{"formula": "Cu₂CdGeSe₂Te₂", "sg": "No. 42", "xc": "GGA-PBEsol", "mean atomic volume [Å3/atom]": 25}
{"formula": "MgZr₄InC₂", "sg": "No. 187", "xc": "r²SCAN", "mean atomic volume [Å3/atom]": 19}
{"formula": "Rb2AgHoF6", "sg": "P4/mcc", "xc": "GGA-PBEsol", "mean atomic volume [Å3/atom]": 19}
{"formula": "Cs₂BeSe₂", "sg": "No. 65", "xc": "r2SCAN+rVV10", "mean atomic volume [Å3/atom]": 35}
{"formula": "Mn₃Ga₂Al", "sg": "No. 65", "xc": "r²SCAN", "mean atomic volume [Å3/atom]": 14}
{"formula": "zinc-blende BN", "case": "+3.6% strain applied along the [111] axis", "experiment": "unstrained BN (F-43m): volume 5.91 Å³/atom (diffraction)", "xc": "CHGNet 0.3.0 (machine-learned potential)", "mean atomic volume [Å3/atom]": 6}
{"formula": "Ca₂RhAl₃", "sg": "No. 194", "xc": "r²SCAN", "mean atomic volume [Å3/atom]": 20}
{"formula": "Au2Ag4InSn3", "sg": "Amm2", "xc": "GGA-PBEsol", "mean atomic volume [Å3/atom]": 20}
{"formula": "Nb₄Ge₃", "sg": "No. 220", "xc": "GGA-PBEsol", "mean atomic volume [Å3/atom]": 17}
{"formula": "InAl₇As₇P", "sg": "No. 8", "case": "under 2 GPa", "xc": "PET-MAD-S 1.6 (machine-learned potential)", "mean atomic volume [Å3/atom]": 23}
{"formula": "Ag₂AlGaSTe₃", "sg": "No. 1", "xc": "MACE-MPA-0 (machine-learned potential)", "mean atomic volume [Å3/atom]": 29}
{"formula": "MgCo₂", "sg": "No. 194", "xc": "r²SCAN", "mean atomic volume [Å3/atom]": 13}
{"formula": "Nb₃MoN₂", "sg": "No. 156", "xc": "r²SCAN", "mean atomic volume [Å3/atom]": 13}
{"formula": "Zr2GeN", "sg": "P63/mmc", "xc": "r2SCAN+SOC", "mean atomic volume [Å3/atom]": 16}
{"formula": "Ca₃Pd₄Si₄", "sg": "No. 71", "xc": "r²SCAN", "mean atomic volume [Å3/atom]": 19}
{"formula": "Ag₂BeSiTe₄", "sg": "No. 82", "xc": "r²SCAN", "mean atomic volume [Å3/atom]": 28}